Computed values

Formula	Space group	Case	Functional	Result	experiment
D022-TiGa3	I4/mmm	-	DFT (PBE)	cell volume per atom 16 Å³/atom	volume 15.75 Å³/atom (diffraction)
sphalerite zinc(II) selenide	-	+1% biaxial strain in the (111) plane	LAK	cell volume per atom 24 Å³/atom	unstrained ZnSe (F-43m): volume 22.76 Å³/atom (diffraction)
BiTaO4	C2/c	-	hybrid DFT (HSE06)	electronic dielectric constant 5.09; minimum optical phonon frequency at q = 0 -42 cm⁻¹; highest zone-centre vibrational frequency including the LO shift 914 cm⁻¹	-
cubic lithium bismuthide	-	-	DFT (PBEsol)	cell volume per atom 18 Å³/atom	-